Computed values

Task: estimate the r²SCAN result for CaFe$_2$Al$_2$ (No. 139).
Answer: heat of formation 0.1 eV/atom

Q: What does PBE give for C15 LaRh$_2$ (No. 227)?
A: The volume is 19 Å3/atom.
Experiment gives LaRh2 (Fd-3m) a volume of 18.49 Å³/atom (diffraction).

Task: estimate the PBE result for quartz (SiO$_2$) (No. 154) (pressurized to 1.5 GPa) (remark: doubtful).
Answer: hole effective mass (harmonic mean over directions) 3.188 m_e

Q: What does PBE give for TiSiO$_4$ (No. 216) (remark: doubtful)?
A: The hole effective mass (harmonic mean over directions) is 1.622 m_e.

Q: What does r2SCAN+U give for NaFeO$_2$ (No. 122)?
A: The max. AM spin splitting is 0.15 eV and the stabilization energy of the best altermagnetic state over the best non-altermagnetic state is 64.7 meV per magnetic atom.

Task: estimate the PET-MAD-S 1.6 (machine-learned potential) result for cubic GaSb (uniaxial strain ∥ [001]: -3%, transverse dimensions constant).
Answer: ΔE vs. the undeformed cell 5.952 meV/atom and uniaxial normal stress (compression negative) -2.288 GPa

Q: What does PBE give for Na2HgS2 (I4/mmm) (remark: doubtful)?
A: The hole effective mass (harmonic mean over directions) is 1.232 m_e.

Q: What does r²SCAN give for YbMg2 (P63/mmc)?
A: The magnetization M is 0.0 Bohr magnetons per atom.

Task: estimate the MACE-MPA-0 (machine-learned potential) result for Ta2NbN3 (R32).
Answer: lowest zone-center optical phonon frequency (negative if imaginary) 150.2 cm^-1

Task: estimate the r2SCAN+rVV10 result for Mg4NiGeH4 (P-42m).
Answer: magnetization M 0.0 Bohr magnetons per atom

Task: estimate the PBE+D3(BJ) result for a sheet of α-HgI2 (P42/nmc) (2 layers).
Answer: cleavage energy 0.2 J/m^2

Q: What does PBE give for Ti$_3$Ni (No. 223)?
A: The volume is 15 Å3/atom.